First-principles data

CdI2-type SiS2 [P-3m1] / r2SCAN+rVV10 / volume: 18.3 A^3/atom; vs experiment: SiS2 (I-42d): volume = 21.34 Å³/atom (diffraction)
Mg<sub>2</sub>Cd<sub>2</sub>ZnS<sub>5</sub> [No. 1] / PET-OMAD-S+D3(BJ) (machine-learned potential) / volume: 22.0 A^3/atom
RhPdCuAl [F-43m] / r²SCAN / volume: 13.2 A^3/atom
TaV<sub>4</sub>Mo<sub>3</sub> [No. 123] / PBEsol / volume: 14.3 A^3/atom
Y<sub>4</sub>Co<sub>3</sub>Ga [No. 25] / r²SCAN / volume: 21.6 A^3/atom
GdNi<sub>2</sub>Ir<sub>3</sub> [No. 191] / r²SCAN / volume: 15.7 A^3/atom
Pb<sub>5</sub>S<sub>4</sub>Se [No. 166] / PBEsol / volume: 26.2 A^3/atom
VCo<sub>2</sub>Pt [No. 123] / r²SCAN / volume: 12.4 A^3/atom
Mg3PbSe4 [I-42m] / r2SCAN+D3(BJ) / volume: 28.8 A^3/atom
Sc<sub>3</sub>Ag<sub>2</sub>In<sub>4</sub> [No. 12] / r²SCAN / volume: 21.4 A^3/atom
Ta<sub>5</sub>Co [No. 65] / r²SCAN / volume: 17.0 A^3/atom
KBaAuS2 [P2/c, #13] / r2SCAN+rVV10 / volume: 29.3 A^3/atom
NaCl-type SrO, +1.2% equibiaxial strain in (110) / r²SCAN / volume: 17.6 A^3/atom; vs experiment: unstrained SrO (Fm-3m): volume = 14.99 Å³/atom (diffraction)
Sc<sub>3</sub>RhAg<sub>2</sub> [No. 65] / r²SCAN / volume: 18.8 A^3/atom
Y<sub>2</sub>Bi<sub>4</sub>O<sub>8</sub>Te [No. 65] / r2SCAN+rVV10 / volume: 18.5 A^3/atom
Nb<sub>2</sub>RuIrO<sub>8</sub> [No. 44] / MS1 / volume: 11.3 A^3/atom
Cs<sub>2</sub>InVI<sub>6</sub> [No. 12] / r2SCAN+U+rVV10 / volume: 42.5 A^3/atom
HfSnSi<sub>2</sub>O<sub>8</sub> [No. 119] / SG4 / volume: 10.7 A^3/atom
KRbCu<sub>2</sub>ZrTe<sub>4</sub> [No. 3] / PBEsol / volume: 30.0 A^3/atom
Na<sub>3</sub>LiCuTeO<sub>6</sub> [No. 5] / r2SCAN+U / volume: 10.9 A^3/atom
HfTaSe<sub>4</sub> [No. 12] / rVV10 / volume: 24.2 A^3/atom
Na<sub>2</sub>CuN [No. 123] / PBEsol / volume: 20.9 A^3/atom
Sc<sub>6</sub>Mg<sub>2</sub>C [No. 225] / r²SCAN / volume: 21.9 A^3/atom
Ba<sub>2</sub>AuSi [No. 160] / r²SCAN / volume: 39.6 A^3/atom
Hf<sub>2</sub>PtNiGe<sub>2</sub> [No. 8] / HSE06 / volume: 17.7 A^3/atom
Ca<sub>4</sub>PuSe<sub>5</sub> [No. 139] / r2SCAN+rVV10 / volume: 25.8 A^3/atom
LiMg<sub>3</sub>Cu<sub>8</sub> [No. 160] / r²SCAN / volume: 13.9 A^3/atom
Mn<sub>3</sub>Pd<sub>5</sub>CuPb [No. 123] / r²SCAN / volume: 15.3 A^3/atom
Bi4O7 [P-1] / r²SCAN / volume: 15.6 A^3/atom; vs experiment: volume = 15.47 Å³/atom (diffraction)
MgHfAu<sub>4</sub> [No. 12] / r²SCAN / volume: 18.0 A^3/atom
kesterite Cu<sub>2</sub>CdGeS<sub>4</sub> / rev-vdW-DF2 / volume: 20.5 A^3/atom; vs experiment: Cu2CdGeS4 (Pmn21): volume = 19.85 Å³/atom (diffraction)
K<sub>3</sub>B<sub>5</sub>O<sub>8</sub>(OH)<sub>2</sub> [No. 43] / r²SCAN / volume: 12.7 A^3/atom